DFT results

According to r2SCAN, orthorhombic AuPd2Zr (Pmmn) has a real part of the dielectric function at 633 nm of 11 and an imaginary part of the relative permittivity at 633 nm of 19. At the HSE06 level, monoclinic ordered Zn0.5Hg0.5Te (P21/m) shows a calculated lowest direct band-gap energy E_dir of 1.238 eV. According to r2SCAN+rVV10, monoclinic C4H2KN3O (P21/c) has a maximum phonon frequency of 3626 cm^-1, an average phonon frequency of 831 cm^-1, an equivalent Debye temperature for the first phonon frequency moment of 1595 K, a maximum phonon gap of 1048 cm^-1, a ZPE of 154.6 meV/atom and an isochoric specific heat capacity (298 K) of 1.02 J/(g K). At the r2SCAN level, Ti2TaZn3 (P4/mmm) shows a size of the spin moment per titanium atom with spin-orbit interaction included of 0.78 Bohr magnetons. According to r2SCAN, CaCu2Sn (P63/mmc) has an absorptive part of the interband relative permittivity at 0.5 eV of 26, an absorptive part of the interband relative permittivity at 0.75 eV of 18, an absorptive part of the interband relative permittivity at 1 eV of 14, an absorptive part of the interband relative permittivity at 1.25 eV of 16, an absorptive part of the interband relative permittivity at 1.5 eV of 20 and an absorptive part of the interband relative permittivity at 2 eV of 10. According to r2SCAN+rVV10, C0.54H0.46 glass (1.783 g/cm3) (remark: a learned potential made the glass) has a cell pressure of 8.3 GPa. According to r2SCAN+SOC, orthorhombic Rb3P11 (Pbcn) has a valence-band spin-splitting energy of 0.00 meV, a spin-splitting coefficient α_VB of 0.00 eV Å, a conduction-electron spin splitting of 0.00 meV and a spin-splitting parameter α of the conduction band of 0.00 eV Å. According to r2SCAN+rVV10, orthorhombic ordered Ba0.75Sr0.25Po (Cmmm) has a formation energy of -1.83 eV/atom. At the HSE06 level, In3Sn (Pm-3m) (remark: doubtful) shows a DOS near E_F (about ±0.4 eV) of 0.492 states/eV per atom. At the DD-RSH-CAM level, a N-for-S substitution in tetragonal HfBa2Se2S2 (I4/mmm) shows a (0/-) acceptor level above the valence band of 0.65 eV and a (0/-) acceptor level below the conduction band of 1.09 eV. According to revPBE+D3, alpha-InCuSe2 has a modulus of elasticity in shear (isotropic) of 20.2 GPa, a polycrystalline elastic modulus E of 54.7 GPa, a polycrystalline Poisson's ratio ν of 0.353, an elastic modulus C11 of 77.2 GPa, an elastic modulus C12 of 54.5 GPa and an elastic modulus C13 of 54.6 GPa. Experimentally, InCuSe2 (I-42d) has a shear modulus of 21.81 GPa (polycrystal, 295 K, from pulse-echo speeds of sound), a Young's modulus of 68.8 GPa (chalcopyrite, ultrasound) and a Poisson's ratio of 0.35 (polycrystal, 295 K, from pulse-echo speeds of sound). At the r2SCAN with HSE06 band edges level, an interstitial H atom in tetragonal SrS3 (P-421m) (under the most favorable growth conditions for the defect) shows an energy of defect formation with the Fermi level at the gap centre of 1.59 eV. According to r2SCAN, tetragonal TiHoGe (P4/nmm) has a local magnetic moment on Ho excluding 4f moments of -0.15 Bohr magnetons and a local magnetic moment on Ti excluding 4f moments of 0.73 Bohr magnetons. According to HSE06+SOC, tetragonal ordered GaSb0.75As0.25 (I-42m) has a σ_a/τ (undoped, 600 K) of 0.0030 ×10¹⁸ per Ω m s, a σ_a/τ (undoped, 900 K) of 0.066 ×10¹⁸ per Ω m s, a relaxation-time-normalized electrical conductivity of the undoped crystal parallel to the c axis at 600 K of 0.0029 ×10¹⁸ per Ω m s and a relaxation-time-normalized electrical conductivity of the undoped crystal parallel to the c axis at 900 K of 0.060 ×10¹⁸ per Ω m s. According to HSE06, EuZnIn (Imm2) (+1.6% biaxial strain in the (001) plane, other dimensions held) has a net magnetization of 2.40 μ_B/atom. In the lab, unstrained EuZnIn (alloy, Imma) shows a saturation moment per atom of 2.333 μB (in a saturating field, 5 K, magnetisation). At the r2SCAN level, ScAg2Zn2 (Cm) shows a bulk modulus B of 97 GPa. According to r2SCAN, tetragonal Rh5Ti4Y (P4/mmm) has an yttrium electric field gradient (V_zz) of -13.6 ×10²¹ V/m² and an electric field gradient asymmetry η at the yttrium nucleus of 0.00. At the PBEsol level, tetragonal Pb2AcAgSe4 (I4/mmm) (lattice parameters set to NaAcPb2Se4 values) shows a minimum optical phonon frequency ω_min at the Γ point (imaginary modes negative) of -51.65 cm^-1. According to r2SCAN, tetragonal ZnRhTi2 (P4/mmm) has a partial DOS of Ti 3d states at E_F per eV and Ti atom of 1.00, a partial DOS of Rh 4d states at E_F per eV and Rh atom of 0.65 and a partial DOS of Zn 3d states at E_F per eV and Zn atom of 0.008. At the r2SCAN+rVV10 with HSE06 band edges level, the Se vacancy in rhombohedral ordered CdSe0.2S0.8 (R3m) (under the most favorable growth conditions for the defect) (remark: further charges may be stable) shows a formation energy at the VBM for charge state +2 of -0.39 eV, a formation energy at the VBM for charge state +1 of 0.69 eV and a formation energy at the VBM for charge state 0 of 0.84 eV. At the r2SCAN shifted to the HSE06 gap level, orthorhombic NaKGeF6 (Pnma) shows a static index of refraction (electronic only) of 1.37, an optical dielectric constant of 1.89, a refractive index at 589 nm of 1.38, a birefringence in the long-wavelength limit of 0.005, a birefringence Δn at 589 nm of 0.005 and an Abbe number V_d of 110. At the r2SCAN, against HSE06's band edges level, a Cu-for-Zn substitution in beta-ZnP2 shows an acceptor ionization energy of 0.36 eV and a depth of the defect's deepest level from the nearer band edge of 0.36 eV. At the r2SCAN level, hexagonal GaMgSm (P-62m) shows a bulk modulus B of 62 GPa. At the r2SCAN level, hexagonal Ga2Ce (P6/mmm) shows an E_coh of 3.94 eV/atom and a mass density of 6.83 g/cc. At the r2SCAN shifted to the HSE06 gap level, orthorhombic NaZnMoO5H (Pnma) shows a static index of refraction (electronic only) of 1.88, an optical dielectric constant of 3.52, a refractive index at 589 nm of 1.92, a birefringence in the long-wavelength limit of 0.036, a birefringence Δn at 589 nm of 0.040 and an Abbe number V_d of 32. According to HSE06, monoclinic LiLaC2O6 (C2/c) has a calculated band-gap energy of 6.91 eV. According to r2SCAN, orthorhombic Au2Ag3 (Immm) has an elastic stiffness constant C11 of 168 GPa, an elastic stiffness constant C12 of 112 GPa, an elastic stiffness constant C13 of 85.7 GPa, an elastic stiffness constant C22 of 147 GPa, an elastic stiffness constant C23 of 111 GPa and an elastic stiffness constant C33 of 175 GPa. At the BEEF-vdW level, alpha-Mg (remark: without LO-TO splitting) shows a highest optical phonon frequency at Γ of 234 cm^-1. As measured, it has a highest zone-centre phonon of 7.23 THz (hcp, 290 K, Γ3+ mode, from force-constant fit to measured phonon data). According to PBEsol, trigonal GaIn2La3 (P-3m1) has a minimum optical phonon frequency ω_min at the Γ point (imaginary modes negative) of 59.50 cm^-1. At the r2SCAN level, orthorhombic In2RhMg8 (Immm) shows a rhodium electric field gradient (V_zz) of -4.44 ×10²¹ V/m², an electric field gradient asymmetry η at the rhodium nucleus of 0.53, an indium electric field gradient (V_zz) of -5.31 ×10²¹ V/m², an electric field gradient asymmetry η at the indium nucleus of 0.08, an absolute value of the nuclear quadrupole coupling constant of indium of 99.2 MHz and a maximum indium nuclear quadrupole resonance (NQR) frequency of 16.5 MHz. According to r2SCAN, orthorhombic Ag3Hf2B3 (Amm2) has a volume of 13.4 A^3/atom. According to r2SCAN+rVV10, monoclinic Sc2Te3 (P21/m) has a volume of 30.0 A^3/atom. As measured, Sc2Te3 (Fddd) has a volume of 29.41 Å³/atom (298 K, diffraction).